Calculated properties

compound & symmetry & case & measured & method & remark & result \\
\hline
CSi3Y5 & P63/mcm, no. 193 & (10-10)-oriented surface, Si termination above Y & - & DFT-r2SCAN & - & work function 4.77 eV \\
LiY3C & Pm-3m & - & - & DFT-r2SCAN & - & bulk modulus 62 GPa \\
O4PtZn2 & P4122, no. 91 & - & - & DFT-HSE06 & - & calculated band gap 3.50 eV \\
antifluorite rubidium(I) oxide & - & (111)-oriented surface, Rb termination above O, from the bulk band edges & - & r2SCAN+rVV10 & The ionisation energy lies outside the usual range, so it may be wrong & surface ionization energy 1.74 eV \\
Ni2Sc2Zn & Immm, no. 71 & - & - & DFT-r2SCAN & - & permittivity at 633 nm (ε1) -1.6; permittivity at 633 nm (ε2) 18 \\
beta-trisilicon tetranitride & - & Si-site C paired with a vacant Si site & - & DFT-HSE06 & C_Si–v_Si(+1) can rearrange into a lower defect; the host may rearrange around C_Si–v_Si(+1); C_Si–v_Si can rearrange into a lower defect & transition level above valence band (+1/0) 0.86 eV; transition level below conduction band (+1/0) 4.92 eV \\
Ge2SeTe & Pmc21, no. 26 & at T = 300 K & - & r2SCAN+rVV10 & - & cubic forces at classical thermal displacements percent of harmonic 23; four phonon percent of heat carrying phonons scattering 11; tunnelling percent of conductivity 8 \\
InGa2N2As & P3m1 & +1.2% biaxial strain in the (10-10) plane & - & DFT-PBEsol & - & lowest optical phonon at the zone centre (negative if imaginary) 57.76 cm⁻¹ \\
C20H12N2O4Pb & P-1, no. 2 & - & - & r2SCAN+rVV10 & - & field gradient Vzz (Pb) -15.4 ×10²¹ V/m²; field gradient's asymmetry (Pb) 0.98 \\
FeTa3 & Pm-3n, no. 223 & - & - & DFT-r2SCAN & - & bulk modulus 194 GPa \\
MgSSeZn & P3m1, no. 156 & - & - & DFT-r2SCAN & - & energy of formation -1.24 eV/atom \\
Ag3Ba2In & Cm, no. 8 & - & - & DFT-r2SCAN & - & net moment 0.00 μB/atom \\
alpha-lanthanum disulphide & - & at T = 300 K & - & DFT-r2SCAN & - & lattice thermal conductivity (a) 2.9 W/(m K); lattice thermal conductivity (b) 3.2 W/(m K); lattice thermal conductivity (c) 2.8 W/(m K) \\
Sc2PtCuGa4 & Amm2 & (100) surface, ending in Ga over ScCu & - & DFT-r2SCAN & - & work function 4.32 eV \\
NZr4 & Pm-3m, no. 221 & - & - & OFR2 & - & density of states within about 0.2 eV of the Fermi level 0.814 states/eV per atom \\
Ag3Zn2 & C2/m, no. 12 & - & - & DFT-r2SCAN & - & absorption of a small sphere in water (400 to 700 nm) 20 μm²/μm³; absorption of a small sphere in water (700 to 1350 nm) 1.2 μm²/μm³ \\
Mo5Ta4Zr & P4/mmm, no. 123 & - & - & DFT-r2SCAN & metallic, and in good metals electrons carry most of the heat & bulk over shear modulus 3.67; longitudinal sound speed 4.81 km/s; transverse sound speed 2.15 km/s; mean sound speed 2.43 km/s; Debye temperature 281 K; minimum lattice thermal conductivity 0.77 W/(m K) \\
amorphous 65.2SnO2–26.1HfO2–8.7Ga2O3 (mol%) & - & - & - & DFT-r2SCAN & a learned potential made the glass & static dielectric constant 14.590 \\
Cu2RhZr & I4/mmm, no. 139 & (213)-oriented surface & - & r2SCAN+rVV10 & - & surface energy 2.34 J/m2 \\
Co3O7Zn & R-3, no. 148 & - & - & r2SCAN+U shifted to the HSE06 gap & - & refractive index at 589 nm (across c) 3.37; refractive index at 589 nm (along c) 2.67 \\
MnRhTe & F-43m, no. 216 & - & - & DFT-r2SCAN & - & magnetisation 0.83 T; spin polarisation at Fermi level 65 % \\
SrMoO4 & P21/c & - & - & DFT-r2SCAN & - & mean on site force constant (Sr) 89 N/m; mean on site force constant (Mo) 984 N/m; mean on site force constant (O) 254 N/m \\
chalcopyrite BeGeN2 & - & - & - & DFT (LDA) & without LO-TO splitting & top optical phonon 781 cm-1 \\
BaCoPr2S5 & I4/mcm, no. 140 & at T = 600 K & - & DFT-r2SCAN & - & median free path (heat carriers) 8.8 nm; median speed (heat carriers) 2.4 km/s; median lifetime (heat carriers) 3.3 ps \\
BiGaPt6 & P4/mmm, no. 123 & - & - & DFT-r2SCAN & - & elastic constant (C11) 240 GPa; elastic constant (C12) 183 GPa; elastic constant (C13) 183 GPa; elastic constant (C33) 249 GPa; elastic constant (C44) 55.1 GPa; elastic constant (C66) 44.5 GPa \\
SSeSnSr & Pmm2, no. 25 & - & - & r2SCAN+rVV10 & - & electron density of states mass 0.62 m_e; effective density of conduction states at 300 K 1.2e+19 per cm³; distance to the next conduction band 0.44 eV; hole mass 0.16 m_e; hole density of states mass 0.26 m_e; effective density of valence states at 300 K 3.3e+18 per cm³ \\
Rb2Na3I5 & C2/m & - & - & r2SCAN+rVV10 & - & energy above hull 22 meV/atom; cohesive energy 2.78 eV/atom; density 3.67 g/cm³; formation energy with spin-orbit coupling -1.531 eV/atom \\
BeCaSi & P63/mmc, no. 194 & - & - & DFT-r2SCAN & - & net moment 0.00 μB/atom \\
Er2SiO4Se & Pbcm & - & - & DFT-r2SCAN & - & elastic constant (C44) 65.1 GPa; elastic constant (C55) 57.0 GPa; elastic constant (C66) 76.8 GPa \\
Ho2O3 (holmium sesquioxide) & P-3m1, no. 164 & - & Ho2O3 (Ia-3): bulk modulus = 155 GPa (powder, equation of state) & DFT-r2SCAN & 4f levels left out & gap slope with pressure 12.1 meV/GPa; calculated gap slope with log volume -1.89 eV; calculated least direct gap slope with log volume -7.40 eV; hydrostatic bulk modulus 156 GPa \\
Br4HgMg & R-3m, no. 166 & - & - & r2SCAN+rVV10 & - & energy above hull 18 meV/atom; cohesive energy 2.52 eV/atom; density 5.37 g/cm³; formation energy with spin-orbit coupling -1.102 eV/atom \\
AuPTe2 & Pm & - & - & rev-vdW-DF2 & - & bulk modulus 23 GPa \\